Simulation summary

| compound | symmetry | case | experiment | theory | remark | result |
|---|---|---|---|---|---|---|
| TaV₂MoC₄ | R3m, rhombohedral | - | - | HISS | - | cell volume per atom 9.5 A^3/atom |
| MoScGe | Pnma, orthorhombic | - | - | DFT-r2SCAN | - | optical reflectivity R at 450 nm 52 %; optical reflectivity R at 550 nm 51 %; optical reflectivity R at 633 nm 52 %; optical reflectivity R at 650 nm 52 % |
| Te₁₅O₃₂F₂₄ | P1, triclinic | - | - | DFT-HSE06 | - | total magnetic moment per atom 0.00 μB/atom |
| Al₅Ru₆Nb | C2/m, monoclinic | Pb on the Al site (site 3 of 3), 1 out of 10 | - | DFT-PBEsol | - | electronic DOS in a window of about ±0.4 eV centered on the Fermi energy 0.614 states/eV per atom |
| potassium hexabromoselenate(IV) | P4/mnc, tetragonal | H interstitial | - | r2SCAN+rVV10 with HSE06 band edges | - | (+/0) charge transition level above the VBM 1.35 eV; (+/0) charge transition level below the CBM 1.12 eV |
| Si₇C | I4̄2m, tetragonal | pressure: 10 GPa | - | DFT-PBEsol | without LO-TO splitting | highest-frequency Γ mode without LO–TO splitting 777 cm⁻¹ |
| InLi₂NaP₂ | P3̄m1, trigonal | - | - | PBEsol+SOC | - | theoretical band gap 0.42 eV |
| NiSi₅P₄ | P2₁, monoclinic | - | - | DFT-r2SCAN | - | formation energy per atom -0.22 eV atom⁻¹ |
| Fe2Se3S | Pc | - | - | r2SCAN+rVV10 | - | shear modulus 110 GPa; E-modulus 261 GPa |
| nickel(II) antimonate | P321, trigonal | - | - | r2SCAN+U | - | energy above the hull (EAH) 60 meV/atom; theoretical density 6.80 g/cm3; formation energy per atom including spin-orbit coupling -1.549 eV atom⁻¹ |
| Zr₀.₆Si₀.₄O₂ in contact with 4H-SiC | - | - | - | r2SCAN with hybrid band edges | a learned potential made the glass | band offset VBM(4H-SiC) − VBM(Zr₀.₆Si₀.₄O₂) 2.568 eV |
| HgCu₂SiS₄ | I4̄2m, tetragonal | T = 300 K | - | DFT-r2SCAN | - | 50% thermal conductivity accumulation frequency at 100 nm grain size 39 cm⁻¹; 90% thermal conductivity accumulation frequency at 100 nm grain size 99 cm⁻¹ |
| Au₂Pd₂Sc | C2/m, monoclinic | - | - | DFT-r2SCAN | - | ρλ along the worst axis 25.6 ×10⁻¹⁶ Ω m² |
| Cr₁₂P₇ | P6̄, hexagonal | - | - | DFT-r2SCAN | - | cell volume per atom 12.8 A^3/atom |
| stibioclaudetite (SbAsO3) | P21/c | Te on Sb's site | - | DFT-HSE06 | - | (+/-) charge transition level above the VBM 2.99 eV; (+/-) charge transition level below the CBM 1.50 eV; (-/3-) charge transition level above the VBM 3.59 eV; (-/3-) charge transition level below the CBM 0.91 eV |
| Pd₉Ca₃GeB₂ | P3̄m1, trigonal | - | - | DFT-r2SCAN | - | optical absorption per unit volume of a small spherical particle in water between 400 and 700 nm 21 μm²/μm³; optical absorption per unit volume of a small spherical particle in water between 700 and 1350 nm 6.6 μm²/μm³ |
| ordered Ga₁.₅Al₁.₅N₂P | P3m1, trigonal | S on the N site (site 3 of 4), 1 out of 12 | - | DFT-PBEsol | - | electronic DOS in a window of about ±0.4 eV centered on the Fermi energy 0.135 states/eV per atom |
| IrRu₅Zr₆ | Immm, orthorhombic | - | - | DFT-r2SCAN | - | cell volume per atom 17.4 A^3/atom |
| MnPbBaSe₃ | Cmcm, orthorhombic | - | - | r2SCAN+rVV10 | - | EFG Vzz (Mn) -2.29 ×10²¹ V/m²; EFG asymmetry (Mn) 0.86; modulus of the manganese nuclear quadrupole coupling e²Qq/h 18.3 MHz; highest nuclear quadrupole resonance frequency of manganese 4.95 MHz |
| IrLaF₆ | P3̄1c, trigonal | - | - | r2SCAN shifted to the HSE06 gap | - | long-wavelength refractive index 1.60; electronic dielectric constant 2.56; real refractive index (589 nm) 1.62; long-wavelength birefringence 0.026; birefringence Δn at 589 nm 0.028; Abbe value 54 |
| ordered W₀.₅Mo₀.₅Se₂ | P6̄m2, hexagonal | - | W0.5Mo0.5Se2 (monolayer, P63/mmc): optical gap = 1.57 eV (monolayer, 300 K, photoluminescence); W0.5Mo0.5Se2 (alloy, P63/mmc): smallest direct gap = 1.56 eV (optical absorption at room temperature) | GW (G₀W₀@r2SCAN) | - | theoretical Eg^dir 1.74 eV; quasiparticle weight at the valence band maximum 0.75; quasiparticle renormalization factor Z at the CBM 0.76; theoretical E_gap with SO coupling 1.27 eV; theoretical Eg^dir (with SOC) 1.49 eV |
| Pd₇MnSb₂As₂ | I4/mmm, tetragonal | - | - | DFT-r2SCAN | - | average Bader volume of Mn 11.0 Å³; average Bader volume of Pd 18.0 Å³; average Bader volume of Sb 24.5 Å³; average Bader volume of As 20.6 Å³ |
| AlB2-type yttrium diboride | P6/mmm, hexagonal | dilute solid solution of silicon | - | DFT-r2SCAN | it replaces B; with a chemical potential of -0.94 eV for the replaced atom | impurity solution energy relative to its pure element -1.02 eV |
| SnGe₂C | R3m, rhombohedral | pressure: 2 GPa | - | DFT-r2SCAN | - | lattice parameter a 3.754 angstrom; lattice constant c 18.64 angstrom; theoretical density 6.043 g/cm3; mean nearest-neighbor separation 2.152 angstrom; min. Sn–1NN distance 2.271 angstrom; distance from tin to the furthest atom in its first coordination sphere 2.271 angstrom |